Crystal; Symmetry; System; Functional; Remark; Calculated bandgap [eV]; experiment
La4SiTe3; No. 139; -; r²SCAN+rVV10; -; 0.0; -
KHgMn2Cl8; No. 2; -; HSE06; -; 0.0; -
LaTaON2; No. 46; -; HSE06; -; 2.0; LaTaON2 (perovskite): optical gap 2.0 eV (powder, 298 K, diffuse reflectance onset)
C22H24N4NiO8; No. 2; -; HSE06; -; 4.1; -
orthorhombic Bi2Se3; -; -1.5% strain applied along the [010] axis; r²SCAN0; -; 2.4; unstrained Bi2Se3 (rhombohedral, R-3m): band gap 0.3 eV (single crystal)
ferroelectric LiTaO3; R3c; on the r2SCAN structure; LC-ωPBE; -; 10.9; band gap 4.53 eV (powder, diffuse reflectance)
WNi2; No. 71; -2% biaxial strain parallel to (001); PBEsol+DMFT; -; 0.0; -
TlGaCl3F3; No. 1; -; PBEsol; -; 1.2; -
FeBPO4(OH)2; No. 154; -; HSE06; -; 4.0; -
Eu3Bi2; No. 167; -; HSE06; doubtful; 1.0; -
CdSn4O5; No. 119; at the lattice parameters of CdZn4O5; r2SCAN; -; 0.0; -
V2O5; No. 62; -; HSE06; -; 3.6; V2O5 (orthorhombic layered (Pmmn)): optical gap 2.38 eV (optical reflectance)
Ta4PtP; P4/mcc; -; HSE06; -; 0.0; -
La3Mg4Y; No. 123; at the lattice parameters of Sr3Mg4Y; WC; -; 0.0; -
Bi4Si3O12; I-43d; -; rev-vdW-DF2; -; 4.0; optical gap 4.35 eV (single crystal, transmission cut-off wavelength)
defect chalcopyrite CdAl2Te4; -; -; HSE06; -; 2.6; -
Y2BiInTa2O12; No. 13; -; PBEsol; -; 1.2; -
RuIr3; P4/mmm; on the lattice of FeIr3; PBEsol+DMFT; -; 0.0; -
WIr2Cu; No. 139; -; HSE06; -; 0.0; -
Na2FeIrO6; Cm; -; HSE06; -; 0.4; -
TiCuB; No. 63; -; BEEF-vdW; -; 0.0; -
brownmillerite Ca2Fe2O5; -; -; BEEF-vdW; -; 0.6; -
Mg0.938Cu0.062O; Fm-3m; random alloy; HSE06; -; 3.3; -
NiPb2; P42/mnm; -; PBEsol; -; 0.0; -